First-principles data

Sc5Bi4Te (I4/m), (100) surface plane, 9.3 Å film by r²SCAN -> work function Φ 3.9 eV
Y4NiBi (P21/m) by r²SCAN -> ħω_p 1.80 eV, r.m.s. Fermi speed 2.47 ×10⁵ m/s, figure of merit ρ0λ 40.6 ×10⁻¹⁶ Ω m², min. plasma freq. 1.60 eV, ωp,max 2.01 eV, ρλ along the most favorable axis 34.2 ×10⁻¹⁶ Ω m²
Mg4Zn8S11N (Cm) by HSE06 -> calculated width of the largest electronic gap close to EF 3.295 eV, calculated energy gap between occupied and unoccupied states 0.000 eV
Cd(OH)2 (Cm), conduction-band electrons by r2SCAN + spin-orbit coupling -> (PF/τ)_max (300 K) 2.4 ×10¹⁰ W/(m K² s), (PF/τ)_max (600 K) 6.7 ×10¹⁰ W/(m K² s), (PF/τ)_max (900 K) 12 ×10¹⁰ W/(m K² s)
Sr2Sc2Se5 (Ima2) by PET-OMAD-S (machine-learned potential) -> volume 28 Å³/atom
NaPmTe2 (R-3m) by r2SCAN+rVV10 -> splitting of the top two valence bands 0.00 eV
BaRh2Sn (Pmmn) by r²SCAN -> optical reflectivity R at 450 nm 53 %, optical reflectivity R at 550 nm 48 %, optical reflectivity R at 633 nm 51 %, optical reflectivity R at 650 nm 51 %
Rb2NiO2 (I4/mmm) by HSE06 -> a 4.190 angstrom, c-axis lattice parameter 13.20 angstrom, crystal density 3.749 g/cm3, average nearest-neighbour interatomic distance 2.160 angstrom, mean bond length at the Rb site for 5-fold coordination 2.961 angstrom; vs lab value: a = 4.166, c = 13.146 Å (diffraction structure determination)
RaAcAgS3 (C2/m) by r2SCAN+rVV10 -> S 3p-band center vs. VBM (occupied states) -1.77 eV
Hg2O2HBr (Cmmm) by HSE06 -> calculated Eg 2.2 eV
ZrFe4Zn (F-43m) by r²SCAN -> formation energy -0.1 eV atom⁻¹
CaLaFeO4 (C2221) by r2SCAN+U shifted to the HSE06 gap -> absorption threshold for vertical transitions at α = 1 μm⁻¹ 3.76 eV, calculated optical absorption onset relative to Eg 0.23 eV, absorption threshold for vertical transitions at α = 10 μm⁻¹ 4.63 eV, optical absorption coefficient for vertical transitions at a wavelength of 589 nm 0.00 per μm, η_max of an ideal 0.5 μm thick solar cell (direct transitions only) 0.5 %